formula  space group  system  method  remark  result  measured
F-43m ZnSe(110) on P4mm PbTiO3(100)  -  -  r²SCAN+rVV10  -  work of separation 0.572 J/m²; shortest interatomic distance across the interface 2.01 Å; interfacial dipole energy 0.503 eV  -
strontium zincate (SrZnO₂)  No. 62  -  HSE06  -  calculated direct band gap 3.85 eV  SrZnO2 (Pnma): band gap = 3.95 eV (nanostructure, optical absorption edge)
ordered Ga₀.₅Al₀.₅P  No. 160  -  r2SCAN  -  largest linear electro-optic coefficient 1.37 pm/V; maximum n³r 33.0 pm/V; max. EO figure of merit n³r/εr (εr parallel to the field) 3.15 pm/V  -
Cd4ZnO5  R3m  at 300 K  r2SCAN  -  wavenumber below which vibrational modes carry 50% of the heat current 53 cm-1; wavenumber below which vibrational modes carry 90% of the heat current 126 cm-1  -
Al₂VTi₂  No. 38  -  r2SCAN  -  ΔEf -0.29 eV/atom  -
SnNi₃Y₄  No. 25  -  r2SCAN  -  CIELAB lightness 79; CIELAB a* (+ red, − green) -1; CIELAB b* 5; C* 5  -
PuPa₂Na₃Te₆  No. 12  -  r²SCAN+rVV10  -  average QTAIM charge of Na 0.85 e; average QTAIM charge of Pa 1.78 e; average QTAIM charge of Pu 1.44 e; average QTAIM charge of Te -1.26 e  -
SrBiO₅As  No. 2  -  r2SCAN  -  largest phonon frequency in the Brillouin zone 875 cm-1; highest zone-centre LO frequency 875 cm-1; phonon band center 335 cm-1; TD derived from the average phonon frequency 642 K; largest phonon DOS gap 144 cm-1; vibrational energy at 0 K 62.2 meV per atom  -
AgCu₄Ho  No. 216  -  r2SCAN  -  ħΩ_p 3.5 eV; Fermi-surface rms of the electron group velocity 0.34 ×10⁶ m/s; logarithmic average phonon frequency ω_log 15 meV; Allen–Dynes root-mean-square phonon frequency ω2 17 meV; λ⟨(ħω)²⟩ 92 meV²; median phonon energy weighted by α²F(ω)/ω 15 meV  -
CuTlPS₃  No. 14  n-type carriers  HSE06+SOC  -  peak τ-scaled power factor σS²/τ at 300 K under the constraint abs(S) ≥ 100 μV K⁻¹ 2.9 ×10¹⁰ W/(m K² s); peak τ-scaled power factor σS²/τ at 600 K under the constraint abs(S) ≥ 100 μV K⁻¹ 13 ×10¹⁰ W/(m K² s)  -
AlCa₂NaS₄  No. 121  -  HSE06  doubtful: it relaxed to a cell whose proportions differ from the given one's by over 8%  θD^el 218.8 K  -
Pt₃Ho  No. 221  -  PBEsol  -  ΔEf -1.05 eV/atom  -